First-principles data

- rubidium potassium lead antimonide RbKPb2Sb2 (space group P3m1): HSE06 computed energy band gap 0.64 eV
- sodium strontium rhodium oxide NaSr3RhO6 (space group R-3c): HSE06 computed energy band gap 1.22 eV
- mercury beryllium sulfide HgBeS2 (space group I-42d): r²SCAN computed energy band gap 1.89 eV
- sodium lead thorium selenide Na2Pb3ThSe6 (space group C2/m): r²SCAN+rVV10 computed energy band gap 2.04 eV
- intermetallic Sr2RuGa (space group R3m), at 3 GPa: HSE06 computed energy band gap 0.00 eV
- mercury magnesium zinc sulfide Hg2MgZn3S6 (space group Cm), +6.75% shear strain between [001] and [010]: B3LYP computed energy band gap 2.04 eV
- chalcopyrite CuAlSe2 (space group I-42d), +1% uniaxial strain along [001]: r²SCAN0 (remark: doubtful: the differences between the cells may be largely numerical noise or rounding) computed energy band gap 3.27 eV; vs experimental value: unstrained CuAlSe2 (chalcopyrite, I-42d): band gap = 2.67 eV
- RbTaN2 (space group I-42d): HSE06 computed energy band gap 3.46 eV; vs experimental value: RbTaN2 (Pbca): band gap = 2.5 eV (powder, diffuse reflectance)
- calcium rhenium oxide CaReO4 (space group Cmcm): r²SCAN computed energy band gap 0.00 eV
- C7H4NiO2S7 (space group C2/c), at 4 GPa: r²SCAN+D3(BJ) computed energy band gap 0.47 eV
- cesium lithium indium fluoride Cs2LiInF6 (space group Fm-3m): HSE06 computed energy band gap 7.71 eV
- intermetallic ZrTiPd (space group P4/nmm), -0.8% biaxial strain in the (001) plane: HSE06 computed energy band gap 0.00 eV
- intermetallic Ni7Al (space group I4/mmm), +1.5% biaxial strain in the (100) plane, other dimensions held: HSE06 computed energy band gap 0.00 eV
- rock-salt ZrC (space group Fm-3m): HSE06 computed energy band gap 0.00 eV
- intermetallic Mg2ZrPd8 (space group C2/m): r²SCAN computed energy band gap 0.00 eV
- O2TeY2 (space group I4/mmm): HSE06 computed energy band gap 1.65 eV
- Cs2Ge3Se8Zn (space group P212121), on the r2SCAN+rVV10 structure: GLLB-SC computed energy band gap 2.63 eV; vs experimental value: band gap = 2.31 eV (orthorhombic)
- C2CoN2S2 (space group P-1): HSE06 computed energy band gap 2.35 eV; vs experimental value: C2CoN2S2 (C2/m): band gap = 3.2 eV (powder, diffuse reflectance)
- AlGeO3 (space group P-31m): GW (G0W0@r²SCAN) computed energy band gap 6.24 eV
- lithium rhenium hydride Li3ReH8 (space group I-42m): HSE06 computed energy band gap 3.94 eV
- ordered TiIn0.5Al0.5 (space group P4/mmm): LAK computed energy band gap 0.00 eV
- CHf2N4 (space group P-3m1): HSE06 computed energy band gap 3.55 eV
- Ga2GeNa2S6 (space group Fdd2): DD-RSH-CAM with spin-orbit coupling computed energy band gap 4.84 eV; vs experimental value: band gap = 3.29 eV (orthorhombic)
- H27N8Na2P3 (space group P21/m): r²SCAN+rVV10 computed energy band gap 2.71 eV
- scandium indium selenide ScInSe2 (space group R3m): LDA computed energy band gap 0.00 eV
- nickel palladium arsenide NiPd5As4 (space group C2/m): HSE06 computed energy band gap 0.00 eV
- Cl4Cs2F2Np (space group C2/m): HSE06 computed energy band gap 3.94 eV
- AlN (space group Fm-3m): r²SCAN computed energy band gap 5.52 eV; vs experimental value: AlN (2H wurtzite, P63mc): band gap = 6.3 eV (direct)
- BLi2NaO8P2 (space group P-1): HSE06 computed energy band gap 7.93 eV
- ordered Ge0.5Si0.5O2 (space group I-4): DD-r²SCANH with spin-orbit coupling computed energy band gap 9.63 eV
- gold tin antimonide Au5Sn4Sb (space group R-3m): HSE06 computed energy band gap 0.00 eV
- Ag2GeMnS4 (space group I-4), spins up-up-down: PBEsol computed energy band gap 0.70 eV